Task: estimate the r²SCAN+rVV10 result for K3BAs2 (space group C2/c) (remark: without LO-TO splitting).
Answer: highest-frequency Γ mode without LO–TO splitting 1000 cm-1

Task: estimate the DFT-PBEsol result for MgCdSe2 (space group R-3m) (remark: without LO-TO splitting).
Answer: highest-frequency Γ mode without LO–TO splitting 248 cm-1

Q: What does DFT (LDA) give for Al3S2 (space group R32) (remark: without LO-TO splitting)?
A: The highest-frequency Γ mode without LO–TO splitting is 347 cm-1.

Q: What does DFT-PBEsol give for Ga2CS (space group P6_3/mmc) (remark: without LO-TO splitting)?
A: The highest-frequency Γ mode without LO–TO splitting is 462 cm-1.

Q: What does DFT-r2SCAN give for A-type Pr2O3 (space group P-3m1) (remark: without LO-TO splitting)?
A: The highest-frequency Γ mode without LO–TO splitting is 455 cm-1.
In the lab, Pr2O3 (P-3m1) shows a highest zone-centre phonon of 413 cm⁻¹ (single crystal, Raman spectroscopy).

Task: estimate the DFT-PBEsol result for SrMg2N2 (space group P-3m1) (-0.8% uniaxial strain along [11-20]) (remark: without LO-TO splitting).
Answer: highest-frequency Γ mode without LO–TO splitting 488 cm-1

Task: estimate the optB88-vdW result for TiS (space group P-6m2) (remark: without LO-TO splitting).
Answer: highest-frequency Γ mode without LO–TO splitting 367 cm-1

Q: What does DFT-PBEsol give for Hf2ZrC3 (space group P-3m1) (remark: without LO-TO splitting)?
A: The highest-frequency Γ mode without LO–TO splitting is 666 cm-1.

Q: What does PET-OMAD-S (machine-learned potential) give for CsLuS2 (space group R-3m) (remark: without LO-TO splitting)?
A: The highest-frequency Γ mode without LO–TO splitting is 256 cm-1.

Task: estimate the DFT-PBEsol result for wurtzite BeO (at 6 GPa) (remark: without LO-TO splitting).
Answer: highest-frequency Γ mode without LO–TO splitting 891 cm-1
As measured, BeO (bromellite, P63mc) at ambient pressure has a highest zone-centre phonon of 1097 cm⁻¹ (Raman).

Q: What does DFT-r2SCAN give for Ca4Ge3Si2O14 (space group P321) (remark: without LO-TO splitting)?
A: The highest-frequency Γ mode without LO–TO splitting is 1016 cm-1.

Task: estimate the DFT-PBEsol result for CdCN2 (space group R-3m) (remark: without LO-TO splitting).
Answer: highest-frequency Γ mode without LO–TO splitting 2042 cm-1

Q: What does DFT-r2SCAN give for CuScS2 (space group P3m1) (remark: without LO-TO splitting)?
A: The highest-frequency Γ mode without LO–TO splitting is 369 cm-1.

Task: estimate the DFT-PBEsol result for HfSiC2 (space group P-4m2) (-3% uniaxial strain along [100]) (remark: without LO-TO splitting).
Answer: highest-frequency Γ mode without LO–TO splitting 765 cm-1

Task: estimate the DFT-PBEsol result for Li2AgSn (space group F-43m) (remark: without LO-TO splitting).
Answer: highest-frequency Γ mode without LO–TO splitting 345 cm-1

Task: estimate the SevenNet-l3i5 (machine-learned potential) result for TaVC2 (space group P-6m2) (remark: without LO-TO splitting).
Answer: highest-frequency Γ mode without LO–TO splitting 687 cm-1